Computed values

DFT (PBEsol) predicts that Hf3SnO8 (Immm) has an average linear thermal expansion coefficient at 300 K of 2.684 10⁻⁶/K, a mean Gruneisen parameter ⟨γ⟩ (300 K) of 0.671, a molar heat capacity at constant pressure and 300 K of 231.0 J/(mol K) and an entropy S at T = 298.15 K of 239.2 J/(mol K). In experiments on Hf3SnO8 (alloy, Pbcn), the linear thermal expansion coefficient is 4 10⁻⁶/K (303 to 1073 K, approximate mean over 30 to 800 degC). PET-OMAD-S (machine-learned potential) gives Pb (Fm-3m, No. 225) an average linear thermal expansion coefficient at 300 K of 31.51 10⁻⁶/K, a mean Gruneisen parameter ⟨γ⟩ (300 K) of 2.680, a molar heat capacity at constant pressure and 300 K of 26.73 J/(mol K) and an entropy S at T = 298.15 K of 64.92 J/(mol K). Experimentally, Pb (Fm-3m) has a linear thermal expansion coefficient of 29.4 10⁻⁶/K (A1 (fcc), 273 to 373 K), a Grüneisen parameter of 2.73 (fcc), a heat capacity of 26.9 J/(mol K) (at STP) and a standard entropy of 64.8 J/(mol K) (fcc, 298 K). DFT (PBEsol) predicts that Ag1 Au1 Mg2 (P4/mmm, No. 123) has an average linear thermal expansion coefficient at 300 K of 19.67 10⁻⁶/K, a mean Gruneisen parameter ⟨γ⟩ (300 K) of 2.172, a molar heat capacity at constant pressure and 300 K of 98.84 J/(mol K) and an entropy S at T = 298.15 K of 154.60 J/(mol K). DFT (PBEsol) predicts that Al6 Ta1 Ti1 (Cmmm, No. 65) has an average linear thermal expansion coefficient at 300 K of 9.403 10⁻⁶/K, a mean Gruneisen parameter ⟨γ⟩ (300 K) of 1.506, a molar heat capacity at constant pressure and 300 K of 178.96 J/(mol K) and an entropy S at T = 298.15 K of 185.52 J/(mol K). DFT (PBE) predicts that face-centered cubic Pd has an average linear thermal expansion coefficient at 300 K of 12.19 10⁻⁶/K, a mean Gruneisen parameter ⟨γ⟩ (300 K) of 2.270, a molar heat capacity at constant pressure and 300 K of 25.93 J/(mol K) and an entropy S at T = 298.15 K of 37.93 J/(mol K). Measurements on it find a linear thermal expansion coefficient of 11.76 10⁻⁶/K (273 to 373 K), a Grüneisen parameter of 2.18 (fcc), a heat capacity of 25.9 J/(mol K) (273 to 373 K) and a standard entropy of 8.9 cal/(mol K) (298 K). PET-OMAD-S (machine-learned potential) gives CsCl-type IrAl an average linear thermal expansion coefficient at 300 K of 8.390 10⁻⁶/K, a mean Gruneisen parameter ⟨γ⟩ (300 K) of 2.061, a molar heat capacity at constant pressure and 300 K of 45.30 J/(mol K) and an entropy S at T = 298.15 K of 54.86 J/(mol K). DFT (PBEsol) gives B1 HfN an average linear thermal expansion coefficient at 300 K of 6.098 10⁻⁶/K, a mean Gruneisen parameter ⟨γ⟩ (300 K) of 1.845, a molar heat capacity at constant pressure and 300 K of 40.08 J/(mol K) and an entropy S at T = 298.15 K of 44.22 J/(mol K). Experimentally, it has a linear thermal expansion coefficient of 6.9 10⁻⁶/K (fcc), a heat capacity of 40.4 J/(mol K) and a standard entropy of 45.66 J/(mol K) (298 K). PET-OMAD-S (machine-learned potential) gives Ag (Fm-3m) an average linear thermal expansion coefficient at 300 K of 17.15 10⁻⁶/K, a mean Gruneisen parameter ⟨γ⟩ (300 K) of 2.386, a molar heat capacity at constant pressure and 300 K of 25.14 J/(mol K) and an entropy S at T = 298.15 K of 40.63 J/(mol K). In the lab, it shows a linear thermal expansion coefficient of 18.9 10⁻⁶/K (fcc), a Grüneisen parameter of 2.4 (fcc, 298 K, from expansion, compressibility and heat capacity), a heat capacity of 25.3 J/(mol K) (bulk) and a standard entropy of 42.55 J/(mol K) (native silver, 298 K). PET-OMAD-S (machine-learned potential) predicts that HfSnO4 (I41md) has an average linear thermal expansion coefficient at 300 K of 3.354 10⁻⁶/K, a mean Gruneisen parameter ⟨γ⟩ (300 K) of 0.756, a molar heat capacity at constant pressure and 300 K of 115.92 J/(mol K) and an entropy S at T = 298.15 K of 119.76 J/(mol K). PET-OMAD-S (machine-learned potential) gives BeNi (Pm-3m) an average linear thermal expansion coefficient at 300 K of 10.73 10⁻⁶/K, a mean Gruneisen parameter ⟨γ⟩ (300 K) of 1.523, a molar heat capacity at constant pressure and 300 K of 39.70 J/(mol K) and an entropy S at T = 298.15 K of 36.48 J/(mol K). PET-OMAD-S (machine-learned potential) gives γ-CuI an average linear thermal expansion coefficient at 300 K of 12.97 10⁻⁶/K, a mean Gruneisen parameter ⟨γ⟩ (300 K) of 1.237, a molar heat capacity at constant pressure and 300 K of 49.28 J/(mol K) and an entropy S at T = 298.15 K of 89.80 J/(mol K). In the lab, it shows a linear thermal expansion coefficient of 19.2 10⁻⁶/K, a heat capacity of 52.6 J/(mol K) (sphalerite) and a standard entropy of 96.6 J/(mol K) (zincblende). PET-OMAD-S (machine-learned potential) predicts that O2 Pb1 Sn1 Sr6 (Fm-3m, No. 225) has an average linear thermal expansion coefficient at 300 K of 17.98 10⁻⁶/K, a mean Gruneisen parameter ⟨γ⟩ (300 K) of 1.645, a molar heat capacity at constant pressure and 300 K of 244.3 J/(mol K) and an entropy S at T = 298.15 K of 403.7 J/(mol K). PET-OMAD-S (machine-learned potential) gives hexagonal MgB2 an average linear thermal expansion coefficient at 300 K of 5.306 10⁻⁶/K, a mean Gruneisen parameter ⟨γ⟩ (300 K) of 0.848, a molar heat capacity at constant pressure and 300 K of 48.00 J/(mol K) and an entropy S at T = 298.15 K of 33.96 J/(mol K). In the lab, it shows a linear thermal expansion coefficient of 8.3 10⁻⁶/K (298 K, approximate value), a heat capacity of 11.43 cal/(mol K) (293 K) and a standard entropy of 8.6 cal/(mol K) (298 K). PET-OMAD-S (machine-learned potential) gives rock salt BaS (at 1.5 GPa) an average linear thermal expansion coefficient at 300 K of 13.77 10⁻⁶/K, a mean Gruneisen parameter ⟨γ⟩ (300 K) of 1.590, a molar heat capacity at constant pressure and 300 K of 48.92 J/(mol K) and an entropy S at T = 298.15 K of 78.44 J/(mol K). As measured, BaS (Fm-3m) at ambient pressure has a heat capacity of 49.4 J/(mol K) (298.15 K, evaluated compilation). As measured, BaS (cubic, Fm-3m) at ambient pressure has a linear thermal expansion coefficient of 12 10⁻⁶/K (298 to 1273 K) and a standard entropy of 78.2 J/(mol K) (298 K). DFT (LDA) predicts that ordered NaI0.75Br0.25 (Pm-3m, No. 221) has an average linear thermal expansion coefficient at 300 K of 40.32 10⁻⁶/K, a mean Gruneisen parameter ⟨γ⟩ (300 K) of 1.939, a molar heat capacity at constant pressure and 300 K of 52.14 J/(mol K) and an entropy S at T = 298.15 K of 93.18 J/(mol K). DFT (PBEsol) predicts that Ta3Au (Fm-3m) has an average linear thermal expansion coefficient at 300 K of 7.260 10⁻⁶/K, a mean Gruneisen parameter ⟨γ⟩ (300 K) of 1.979, a molar heat capacity at constant pressure and 300 K of 100.60 J/(mol K) and an entropy S at T = 298.15 K of 166.16 J/(mol K). DFT (PBEsol) gives zinc-blende CdTe (F-43m) an average linear thermal expansion coefficient at 300 K of 5.265 10⁻⁶/K, a mean Gruneisen parameter ⟨γ⟩ (300 K) of 0.557, a molar heat capacity at constant pressure and 300 K of 48.82 J/(mol K) and an entropy S at T = 298.15 K of 95.02 J/(mol K). Experimentally, it has a linear thermal expansion coefficient of 4.9 10⁻⁶/K (zincblende, average), a Grüneisen parameter of -0.85 (limit T to 0 K, from thermal data), a heat capacity of 50.64 J/(mol K) (zincblende) and a standard entropy of 23 cal/(mol K) (300 K). DFT (PBEsol) predicts that AlGaSb2 (P-4m2) has an average linear thermal expansion coefficient at 300 K of 5.202 10⁻⁶/K, a mean Gruneisen parameter ⟨γ⟩ (300 K) of 0.620, a molar heat capacity at constant pressure and 300 K of 93.40 J/(mol K) and an entropy S at T = 298.15 K of 144.00 J/(mol K). PET-OMAD-S (machine-learned potential) predicts that NaCl-type RbBr has an average linear thermal expansion coefficient at 300 K of 43.09 10⁻⁶/K, a mean Gruneisen parameter ⟨γ⟩ (300 K) of 1.655, a molar heat capacity at constant pressure and 300 K of 52.58 J/(mol K) and an entropy S at T = 298.15 K of 108.78 J/(mol K). Measurements on it find a linear thermal expansion coefficient of 37.6 10⁻⁶/K (300 K), a Grüneisen parameter of 1.43 (NaCl structure, 298 K, thermal expansion data), a heat capacity of 52.8 J/(mol K) (298.15 K, evaluated compilation) and a standard entropy of 108 J/(mol K) (cubic, 298 K). DFT (PBEsol) gives B1 CaS (at 1 GPa) an average linear thermal expansion coefficient at 300 K of 12.43 10⁻⁶/K, a mean Gruneisen parameter ⟨γ⟩ (300 K) of 1.424, a molar heat capacity at constant pressure and 300 K of 46.54 J/(mol K) and an entropy S at T = 298.15 K of 54.84 J/(mol K). Measurements on CaS (Fm-3m) at ambient pressure find a heat capacity of 47.4 J/(mol K) (single crystal, 298 K) and a standard entropy of 13.5 cal/(mol K) (crystalline solid, 298.15 K, low-temperature calorimetry). Measurements on CaS (rock salt, Fm-3m) at ambient pressure find a linear thermal expansion coefficient of 17 10⁻⁶/K (298 K). PET-OMAD-S (machine-learned potential) predicts that ordered KI0.5Br0.5 (P4/mmm, No. 123) has an average linear thermal expansion coefficient at 300 K of 42.62 10⁻⁶/K, a mean Gruneisen parameter ⟨γ⟩ (300 K) of 1.596, a molar heat capacity at constant pressure and 300 K of 52.24 J/(mol K) and an entropy S at T = 298.15 K of 105.30 J/(mol K). PET-OMAD-S (machine-learned potential) predicts that B2 CaCd (Pm-3m) has an average linear thermal expansion coefficient at 300 K of 20.12 10⁻⁶/K, a mean Gruneisen parameter ⟨γ⟩ (300 K) of 1.449, a molar heat capacity at constant pressure and 300 K of 49.80 J/(mol K) and an entropy S at T = 298.15 K of 88.60 J/(mol K). DFT (PBE) predicts that Si7Ge (P-43m) has an average linear thermal expansion coefficient at 300 K of 3.462 10⁻⁶/K, a mean Gruneisen parameter ⟨γ⟩ (300 K) of 0.544, a molar heat capacity at constant pressure and 300 K of 164.08 J/(mol K) and an entropy S at T = 298.15 K of 168.16 J/(mol K). DFT (PBEsol) gives Ge1 Hf4 Ni4 Sn3 (P-43m, No. 215) an average linear thermal expansion coefficient at 300 K of 7.934 10⁻⁶/K, a mean Gruneisen parameter ⟨γ⟩ (300 K) of 1.566, a molar heat capacity at constant pressure and 300 K of 285.2 J/(mol K) and an entropy S at T = 298.15 K of 390.0 J/(mol K).